orthorhombic NH₄CsF₂ [Pnma] / r2SCAN / vibrational contribution to the entropy at 50 K: 28.0 J/(mol K) / vibrational contribution to the entropy at 100 K: 65.6 J/(mol K) / vibrational contribution to the entropy at 200 K: 122.4 J/(mol K) / vibrational contribution to the entropy at 298 K: 162.4 J/(mol K) / vibrational contribution to the entropy at 600 K: 247.2 J/(mol K) / vibrational contribution to the entropy at 1000 K: 321.6 J/(mol K)
CdCo2P2 [I4/mmm], -0.75% biaxial strain in the (100) plane / PBEsol+DMFT / coefficient of the T-linear term in the electronic heat capacity: 12.265 mJ/(mol K²)
Ca2Ag5Zn4 [Immm] / r2SCAN / ΔE_hull: 76 meV per atom / cohesive energy Ec: 2.37 eV atom⁻¹ / total density of states (TDOS) at EF: 0.32 per eV per atom / bare electronic specific heat coefficient γ: 8.4 mJ/(mol K²) / mass density: 6.70 g/cm3
monoclinic SnFe₂Sb₂ [C2/c] / r2SCAN / ΔE_hull: 175 meV per atom / cohesive energy Ec: 3.37 eV atom⁻¹ / total density of states (TDOS) at EF: 0.62 per eV per atom / bare electronic specific heat coefficient γ: 7.30 mJ/(mol K²) / mass density: 7.48 g/cm3 / formation enthalpy with spin-orbit coupling: 0.169 eV atom⁻¹
rhombohedral AlV [R3̄m] / PBEsol+DMFT / coefficient of the T-linear term in the electronic heat capacity: 6.478 mJ/(mol K²)
orthorhombic Au₉Pd₂Sr₃ [Immm] / r2SCAN / ΔE_hull: 32 meV per atom / cohesive energy Ec: 3.75 eV atom⁻¹ / total density of states (TDOS) at EF: 0.32 per eV per atom / bare electronic specific heat coefficient γ: 10.6 mJ/(mol K²) / mass density: 12.29 g/cm3 / formation enthalpy with spin-orbit coupling: -0.573 eV atom⁻¹
AlVAsO6 [P42nm] / r2SCAN+U / vibrational contribution to the entropy at 50 K: 1.8 J/(mol K) / vibrational contribution to the entropy at 100 K: 13.5 J/(mol K) / vibrational contribution to the entropy at 200 K: 60.3 J/(mol K) / vibrational contribution to the entropy at 298 K: 110.7 J/(mol K) / vibrational contribution to the entropy at 600 K: 235.8 J/(mol K) / vibrational contribution to the entropy at 1000 K: 342.0 J/(mol K)
tetragonal Ga₂Pt₉Sc [P4/mmm] / r2SCAN / ΔE_hull: 7 meV per atom / cohesive energy Ec: 5.76 eV atom⁻¹ / total density of states (TDOS) at EF: 0.65 per eV per atom / bare electronic specific heat coefficient γ: 18.4 mJ/(mol K²) / mass density: 17.65 g/cm3 / formation enthalpy with spin-orbit coupling: -0.654 eV atom⁻¹
full-Heusler AuBa₂Sb / PBEsol / lowest zone-center optical phonon frequency (negative if imaginary): 39.12 1/cm / mean linear thermal expansivity at 300 K: 18.94 10⁻⁶/K / Grüneisen γ(300 K): 1.702 / molar heat capacity at constant pressure and 300 K: 101.60 J/(mol K) / S(298.15 K): 223.00 J/(mol K)
hexagonal In₃Y₅La [P6₃/mcm] / r2SCAN / ΔE_hull: 10 meV per atom / cohesive energy Ec: 4.01 eV atom⁻¹ / total density of states (TDOS) at EF: 0.77 per eV per atom / bare electronic specific heat coefficient γ: 16.29 mJ/(mol K²) / mass density: 5.90 g/cm3
orthorhombic PdCa₂Si [Amm2] / r2SCAN / ΔE_hull: 67 meV per atom / cohesive energy Ec: 3.89 eV atom⁻¹ / total density of states (TDOS) at EF: 0.54 per eV per atom / bare electronic specific heat coefficient γ: 5.08 mJ/(mol K²) / mass density: 3.60 g/cm3
cubic CuAg₃I₄ [P4̄3m], element: Ag / r2SCAN+rVV10, harmonic / band-edge frequency ratio f_upper/f_lower of the first phononic bandgap calculated with r2SCAN (1 if no gap exists): 1.07 / DFT-r2SCAN zero point energy: 15.5 meV per atom / vib. entropy (298 K, r2SCAN): 427.2 J/(mol K) / centroid of the Ag-projected phonon DOS calculated with r2SCAN: 69 1/cm / ⟨F⟩_Ag (r²SCAN): 41 N/m / square root of the one-axis MSD of silver atoms at 0 K calculated with the r²SCAN functional: 0.0616 Å
cubic FeLiKRbF₆ [F4̄3m] / PBEsol, quasi-harmonic to first order, at constant pressure, with the electrons' part, if any / constant-pressure heat capacity at 300 K calculated with PBEsol: 242 J/(mol K)
hexagonal RuSrGe₃(112̄0) [P6₃/mmc], 6.1 Å film / PBEsol+DMFT / coefficient of the T-linear term in the electronic heat capacity: 3.830 mJ/(mol K²)
CuSb6O8(SO4)2 [P-1] / r2SCAN+rVV10 / vibrational contribution to the entropy at 50 K: 68 J/(mol K) / vibrational contribution to the entropy at 100 K: 188 J/(mol K) / vibrational contribution to the entropy at 200 K: 395 J/(mol K) / vibrational contribution to the entropy at 298 K: 560 J/(mol K) / vibrational contribution to the entropy at 600 K: 922 J/(mol K) / vibrational contribution to the entropy at 1000 K: 1220 J/(mol K)
CuPtSnS4 [Imma] / r2SCAN / ΔE_hull: 64 meV per atom / cohesive energy Ec: 3.95 eV atom⁻¹ / total density of states (TDOS) at EF: 0.35 per eV per atom / bare electronic specific heat coefficient γ: 5.74 mJ/(mol K²) / mass density: 6.25 g/cm3 / formation enthalpy with spin-orbit coupling: -0.419 eV atom⁻¹
orthorhombic NbS₈P₂ [Cmce] / r2SCAN+rVV10 / vibrational contribution to the entropy at 50 K: 33 J/(mol K) / vibrational contribution to the entropy at 100 K: 89 J/(mol K) / vibrational contribution to the entropy at 200 K: 197 J/(mol K) / vibrational contribution to the entropy at 298 K: 282 J/(mol K) / vibrational contribution to the entropy at 600 K: 454 J/(mol K) / vibrational contribution to the entropy at 1000 K: 590 J/(mol K)
Ta4NbW [C2/m], -1.6% biaxial strain in the (010) plane / PBEsol+DMFT / coefficient of the T-linear term in the electronic heat capacity: 16.848 mJ/(mol K²)
cubic Co₄Gd₃Ge₁₃ [Pm3̄n] / r2SCAN / ΔE_hull: 74 meV per atom / cohesive energy Ec: 4.37 eV atom⁻¹ / total density of states (TDOS) at EF: 0.29 per eV per atom / bare electronic specific heat coefficient γ: 13.8 mJ/(mol K²) / mass density: 8.18 g/cm3
tetragonal Co₄YGe₆ [I4̄2m] / r2SCAN / ΔE_hull: 18 meV per atom / cohesive energy Ec: 4.48 eV atom⁻¹ / total density of states (TDOS) at EF: 0.40 per eV per atom / bare electronic specific heat coefficient γ: 10.4 mJ/(mol K²) / mass density: 7.64 g/cm3
WB2 [Pmmn] / PBEsol / lowest zone-center optical phonon frequency (negative if imaginary): 172.1 1/cm / mean linear thermal expansivity at 300 K: 3.909 10⁻⁶/K / Grüneisen γ(300 K): 1.342 / molar heat capacity at constant pressure and 300 K: 48.12 J/(mol K) / S(298.15 K): 40.77 J/(mol K) [measured: WB2 (P63/mmc): linear thermal expansion coefficient = 3.6 10⁻⁶/K (in the basal plane, 300 K, high-temperature X-ray powder diffraction)]
tetragonal InFe₂Ti₃ [P4/mmm] / PBEsol+DMFT / coefficient of the T-linear term in the electronic heat capacity: 16.056 mJ/(mol K²)
monoclinic TaHfMg₂N₄ [P2/m] / r2SCAN / ΔE_hull: 67 meV per atom / cohesive energy Ec: 6.07 eV atom⁻¹ / total density of states (TDOS) at EF: 0.20 per eV per atom / bare electronic specific heat coefficient γ: 3.76 mJ/(mol K²) / mass density: 8.96 g/cm3 / formation enthalpy with spin-orbit coupling: -1.452 eV atom⁻¹
monoclinic Ti₂NbTe₆ [C2/m], two-dimensional crystal, 1 layer / PBEsol+DMFT / coefficient of the T-linear term in the electronic heat capacity: 17.082 mJ/(mol K²)